DFT results

- Ta6O (space group C2/m), +2.4% biaxial strain in the (001) plane: optB88-vdW density of states within about 0.2 eV of the Fermi energy 0.534 states/eV per atom
- CdF₂·2H₂O (space group C2/m): r²SCAN+rVV10 distance to the convex hull 19 meV atom⁻¹, atomization energy per atom 3.55 eV/atom, volumetric mass density 3.61 g cm⁻³
- BaSrGaAl (space group Amm2): r2SCAN modulus of elasticity in shear 12.4 GPa, Young's modulus 31.9 GPa, lateral contraction ratio ν 0.29, volumetric mass density 3.82 g cm⁻³, modulus of hydrostatic compression 22.8 GPa, universal anisotropy 3.2
- AlSiAs (space group R3m): r2SCAN net magnetization 0.0 μB/atom
- C₁₀H₈N₂S₂ (space group P2₁/c): HSE06+D3 min. S–1NN distance 1.720 Å, longest center-to-vertex distance in the S coordination polyhedron 1.739 Å
- ScSb₃Se₄Te₂, ultrathin sheet, +3% uniaxial strain in its plane, at right angles to a shortest lattice vector, other dimensions held: LAK (remark: doubtful) ionization potential 5.8 eV
- antifluorite K2PtCl6 (space group Fm-3m), O on Cl's site, in equilibrium with the phases into which the crystal would decompose: r²SCAN+rVV10 with HSE06 band edges formation energy (charge 0, Fermi level at VBM) 1.73 eV, formation energy (charge -1, Fermi level at VBM) 4.57 eV
- Y₃MgC (space group Pm3̄m): r2SCAN (remark: metallic, and in good metals electrons carry most of the heat) bulk/shear modulus ratio 1.39, compressional wave velocity 5.83 km s⁻¹, transverse wave speed cT 3.53 km s⁻¹, Debye velocity 3.90 km s⁻¹, T_Debye 398 K, κph,min 0.84 W/m-K
- MgV₂Co₃Sb₃ (space group Cc): r²SCAN shifted to the HSE06 gap real part of the refractive index at 589 nm with the electric field 5° off the a axis 5.78, refractive index approximately perpendicular to (001) at a wavelength of 589 nm 5.94, refractive index at 589 nm for light polarized along b 6.05
- ZnBeSe₂ (space group Pna2₁): r2SCAN modulus of elasticity in shear 40.7 GPa, Young's modulus 103 GPa, lateral contraction ratio ν 0.26, volumetric mass density 4.88 g cm⁻³, modulus of hydrostatic compression 71.8 GPa, universal anisotropy 0.19
- KO (space group C2/m): PBEsol static dielectric constant κ 6
- ZnCoTi(PO₄)₃ (space group R3c): r²SCAN+U elastic modulus c11 255 GPa, elastic modulus c12 119 GPa, elastic modulus c13 93.0 GPa, elastic modulus c33 213 GPa, elastic modulus c44 35.0 GPa, elastic modulus c14 -3.8 GPa
- Cu₁₅AuAl₄ (space group P4/mmm): r2SCAN volume 12 Å³/atom
- trigonal Se (space group P3121), +4.5% uniaxial strain along [11-20], other dimensions held: MS2 calculated minimum direct band gap 1.434 eV; vs measured: unstrained Se (P3221): smallest direct gap 1.95 eV (at an unstated temperature)
- CoSCl (space group Pmmn): r²SCAN+rVV10 average net Bader charge per Co atom 0.90 e, average net Bader charge per S atom -0.44 e, average net Bader charge per Cl atom -0.46 e
- Pb3CdTe4 (space group C2/m): GFN1-xTB (tight binding) volume 30 Å³/atom
- Zr2Ge (space group I4/mcm): r²SCAN, from the Fermi surface mean plasma frequency 3.67 eV
- C₄H₁₁ClSi (space group Pna2₁): r²SCAN+rVV10 electron occupation of the 3p subshell per silicon atom 1.9, electron occupation of the 2p subshell per carbon atom 3.6, occupied C 2p band center relative to the valence band maximum -3.09 eV, electron occupation of the 1s subshell per hydrogen atom 0.7, occupied H 1s band center relative to the valence band maximum -4.93 eV, electron occupation of the 3p subshell per chlorine atom 5.2
- HfZrInAl (space group P4mm): PET-OMat-S (machine-learned potential) (remark: without LO-TO splitting) highest phonon wavenumber at q = 0 (without LO–TO splitting) 299 cm^-1
- TiRhZn2 (space group Pmmn): r2SCAN ε1 at 633 nm -0.46, ε″(633 nm) 20
- Ti₂Co₃NiSi₄ (space group C222): HISS density of states within about 0.2 eV of the Fermi energy 0.331 states/eV per atom
- HfCoSi (space group Pnma): r2SCAN incompressibility 181 GPa
- PbMgOsO₆ (space group P312): r2SCAN wavelength of the dip in reflectivity 580 nm, reflectivity at the dip 26 %
- WVSi₂ (space group P6̄m2): PET-OMAD-S (machine-learned potential) E_f -0.2 eV/atom